r2SCAN gives Zn substituting for Ag (site 2 of 2) in Ag2SbAlTe4 [I-4] (1 in 10) a lattice parameter a of 6.511 Å, a lattice constant c of 12.54 Å, an average nearest-neighbor distance at the 4-coordinate dopant site of 2.622 Å and a ΔV/V (per-atom volumes) of -2.357 %.
r2SCAN gives a substitutional calcium impurity at the lanthanum site in LaYPt2 [Amm2] (1 in every 6 substituted) a lattice parameter a of 4.500 Å, a b of 3.861 Å, a lattice constant c of 10.80 Å, an average nearest-neighbor distance at the 7-coordinate dopant site of 3.052 Å and a ΔV/V (per-atom volumes) of -0.942 %.
HSE06+D3 gives La2PbI2 [R-3m] a lattice parameter a of 4.647 Å, a lattice constant c of 32.91 Å, a theoretical density of 5.979 g/cm^3, an average nearest-neighbour interatomic distance of 3.263 Å and an avg. interlayer spacing of 10.97 Å.
r2SCAN gives Hf2NiCu3AlGa [P3m1] (+0.75% (0001) biaxial strain) a lattice parameter a of 4.170 Å, a lattice constant c of 15.74 Å, a theoretical density of 9.851 g/cm^3, an average nearest-neighbour interatomic distance of 2.525 Å, a shortest bond length from Ga to its first coordination sphere of 2.476 Å and a maximum first-shell bond length around gallium of 2.538 Å.
r²SCAN+D3(BJ) predicts that C2P2O6S2 [C2/c] (pressurized to 6 GPa) has a lattice parameter a of 7.725 Å, a b of 6.870 Å, a lattice constant c of 11.37 Å, a theoretical density of 2.725 g/cm^3 and an average nearest-neighbour interatomic distance of 1.461 Å.
r2SCAN gives WIr2Al8 [Immm] a lattice parameter a of 4.063 Å, a b of 7.402 Å, a lattice constant c of 11.02 Å, a theoretical density of 7.860 g/cm^3, an average nearest-neighbour interatomic distance of 2.597 Å and a shortest nearest-neighbor distance of 2.588 Å.
r2SCAN predicts that F substituting for O (site 1 of 4) in Mg3ZnO4 [P4/nmm] (12.5% F) has a lattice parameter a of 3.025 Å, a lattice constant c of 17.30 Å, an average nearest-neighbor distance at the 6-coordinate dopant site of 2.245 Å and a ΔV/V (per-atom volumes) of 5.175 %.
r2SCAN predicts that C15 ZrMo2 has a lattice parameter a of 7.597 Å. In experiments on ZrMo2 (Fd-3m), a = 7.591 Å (Laves).
r2SCAN predicts that Mg3Ag2P2S [P4/mmm] has a lattice parameter a of 3.883 Å, a lattice constant c of 9.516 Å, a theoretical density of 4.429 g/cm^3 and an average nearest-neighbour interatomic distance of 2.636 Å.
r2SCAN predicts that a substitutional scandium impurity at the zirconium site in Zr2Co [I4/mcm] (1 in every 16 substituted) has a lattice parameter a of 6.291 Å, a lattice constant c of 5.577 Å, an average nearest-neighbor distance at the 15-coordinate dopant site of 3.170 Å and a ΔV/V (per-atom volumes) of 0.065 %.
r2SCAN gives Ba2CoB2O6 [R-3m] (+2.4% biaxial strain in the (0001) plane) a lattice parameter a of 5.494 Å, a lattice constant c of 16.10 Å, a theoretical density of 5.342 g/cm^3, an average nearest-neighbour interatomic distance of 1.721 Å, a shortest bond length from B to its first coordination sphere of 1.395 Å and a maximum first-shell bond length around boron of 1.395 Å.
r2SCAN predicts that Ba2MgIn3 [Cm] (pressurized to 1.5 GPa) has a lattice parameter a of 12.10 Å, a b of 5.174 Å, a lattice constant c of 8.529 Å, a theoretical density of 5.627 g/cm^3, an average nearest-neighbour interatomic distance of 3.170 Å and a shortest bond length from Ba to its first coordination sphere of 3.529 Å.
r²SCAN+D4 gives BiMnO3 [C2/c] a lattice parameter a of 9.557 Å, a b of 5.509 Å, a lattice constant c of 9.649 Å and a β angle of 108.09 °. When it is measured, a = 9.552, b = 5.627, c = 9.878 Å (single crystal, 300 K, single-crystal X-ray diffraction, on the paper's own axes).
r2SCAN gives Mg2ZnO3 [I4/mmm] (+1.6% uniaxial deformation along [001]) a lattice parameter a of 2.976 Å, a lattice constant c of 12.86 Å, a theoretical density of 4.722 g/cm^3, an average nearest-neighbour interatomic distance of 2.105 Å, a shortest bond length from O to its first coordination sphere of 2.104 Å and a maximum first-shell bond length around oxygen of 2.167 Å.
HSE06+D3 gives C4H8I4Sn [P-421c] (+0.5% (110) biaxial strain) a lattice parameter a of 9.522 Å, a lattice constant c of 7.429 Å, a theoretical density of 3.365 g/cm^3, an average nearest-neighbour interatomic distance of 1.396 Å, a shortest bond length from H to its first coordination sphere of 1.087 Å and a maximum first-shell bond length around hydrogen of 1.088 Å. When unstrained C4H8I4Sn (P-421c) is measured, a = 9.402, c = 7.405 Å (298 K, diffraction).
HSE06 gives a substitutional iron impurity at the indium site in YInO3 [P63cm] (1 in every 6 substituted) a lattice parameter a of 6.242 Å, a lattice constant c of 12.16 Å, an average nearest-neighbor distance at the 5-coordinate dopant site of 1.985 Å and a ΔV/V (per-atom volumes) of -1.829 %.
r2SCAN gives BeZnTe2 [P3m1] (-1.5% (0001) biaxial strain) a lattice parameter a of 4.087 Å, a lattice constant c of 6.911 Å, a theoretical density of 5.474 g/cm^3, an average nearest-neighbour interatomic distance of 2.494 Å, a shortest bond length from Te to its first coordination sphere of 2.453 Å and a maximum first-shell bond length around tellurium of 2.626 Å.
r2SCAN predicts that a substitutional hydrogen impurity at the nitrogen site in Ti2AlN [P63/mmc] (1 in every 8 substituted) has a lattice parameter a of 2.978 Å, a lattice constant c of 13.63 Å, an average nearest-neighbor distance at the 6-coordinate dopant site of 2.146 Å and a ΔV/V (per-atom volumes) of 0.214 %.
r2SCAN predicts that FeGa2Si [P63/mmc] (-1.2% (0001) biaxial strain) has a lattice parameter a of 3.926 Å, a lattice constant c of 7.922 Å, a theoretical density of 7.014 g/cm^3, an average nearest-neighbour interatomic distance of 2.428 Å, a shortest bond length from Fe to its first coordination sphere of 2.267 Å and a maximum first-shell bond length around iron of 2.641 Å.
B3LYP gives K3NaSn3Se8 [P4/nbm] a lattice parameter a of 8.553 Å and a lattice constant c of 14.031 Å.
r2SCAN predicts that Ba2OsP2 [I4/mmm] (pressurized to 1 GPa) has a lattice parameter a of 4.583 Å, a lattice constant c of 14.43 Å, a theoretical density of 5.772 g/cm^3, an average nearest-neighbour interatomic distance of 2.611 Å, a shortest bond length from Os to its first coordination sphere of 2.201 Å and a maximum first-shell bond length around osmium of 2.201 Å.
PBEsol gives In2BNP2 [P3m1] a lattice parameter a of 3.596 Å and a lattice constant c of 9.206 Å.
r²SCAN0 gives EuMg2Sb2 [P-3m1] a lattice parameter a of 4.696 Å and a lattice constant c of 7.781 Å. In experiments on it, a = 4.695, c = 7.724 Å (diffraction).
BLYP gives Y3Ga5O12 [Ia-3d] a lattice parameter a of 12.531 Å. Experimentally, it has a = 12.27 Å (garnet).